NpSe4Br6 in P-1 by r²SCAN+rVV10 => net spin moment 0.27 μB/atom
TiTaIn2 in P4/mmm by HISS (remark: doubtful) => Fermi velocity averaged over the Fermi surface 6.188 10⁵ m/s
triclinic C4H5ON2I in P-1 by r²SCAN+rVV10 => Vzz(O) 17.4 ×10²¹ V/m², (Vxx − Vyy)/Vzz at the O site 0.49, magnitude of CQ(O) 10.8 MHz, highest pure quadrupole resonance frequency of oxygen 3.09 MHz, Vzz(I) 116 ×10²¹ V/m², (Vxx − Vyy)/Vzz at the I site 0.03
orthorhombic ordered Hg0.25Zn0.75S in Pmn2_1 by DFT (r2SCAN) (remark: signs depend on the cell's orientation) => e15 coefficient -0.18 C/m², e24 coefficient -0.18 C/m², e31 coefficient -0.23 C/m², e32 coefficient -0.23 C/m², e33 coefficient 0.29 C/m²
chalcopyrite BeGeAs2, temperature: 300 by Boltzmann equation in r²SCAN => Tr(κL)/3 (r2SCAN, T = 300 K) 45.2 W/(m K), lattice contribution to the thermal conductivity along the least conducting axis at 300 K, calculated by solving the BTE with the r²SCAN functional 43.86 W/(m K), κL anisotropy (max/min) at 300 K from the r²SCAN phonon BTE 1.05, mean phonon Γ/ω at 300 K (r2SCAN BTE) 0.20 %, r2SCAN BTE coherent share of κ_lat at 300 K 0.00 %
Ta0.25Zr0.75Ir3 in Pm-3m, random alloy by DFT (r2SCAN) => mean nearest-neighbour Ta–Ir distance 2.76 Å, mean nearest-neighbour Zr–Ir distance 2.80 Å
orthorhombic MgB4 in Pnma by LAK => heat of formation -0.15 eV per atom; vs observed: formation enthalpy = -73.67 kJ/mol, or -0.1527 eV/atom (calorimetry)
tetragonal ordered Hf0.2Zr0.4Ti0.4N(110) surface in I4mm, 8.9 Å slab by hybrid DFT (HSE06) => WF 1.93 eV
tetragonal TiTaWAg in P4mm, using the TiTaWRu cell parameters by N12-SX => theoretical band gap 0.00 eV
hafnium triselenide/gallium selenide van der Waals heterostructure by r²SCAN+rVV10 with HSE06 band edges (remark: this method failed a lab check: barrier for holes) => valence band offset of GaSe with respect to HfSe3 -0.636 eV
trigonal SbP2O6F2 in P-3 by r²SCAN+rVV10 => elastic constant C11 73.4 GPa, elastic constant C12 5.8 GPa, elastic constant C13 15.7 GPa, elastic constant C33 32.1 GPa, elastic constant C44 16.9 GPa, elastic constant C14 -7.5 GPa
monoclinic BaZn11Al in C2/m by DFT (r2SCAN) => magnitude of CQ(Al) 2.31 MHz, highest pure quadrupole resonance frequency of aluminum 0.625 MHz
monoclinic Sc3O3N in P2_1/m by DFT (r2SCAN) => mean atomic volume 11.5 A^3/atom
tetragonal BaAl2SnO6 in P4/mmm by MS-PBEl => heat of formation -2.18 eV per atom
Mg5InAl in P4/mmm by DFT (r2SCAN) => interband imaginary permittivity ε″ at 0.5 eV 117, interband imaginary permittivity ε″ at 0.75 eV 50, interband imaginary permittivity ε″ at 1 eV 30, interband imaginary permittivity ε″ at 1.25 eV 36, interband imaginary permittivity ε″ at 1.5 eV 52, interband imaginary permittivity ε″ at 2 eV 21
trigonal AgPdV2S4 in P-3m1 by DFT (r2SCAN) => heat of formation -0.81 eV per atom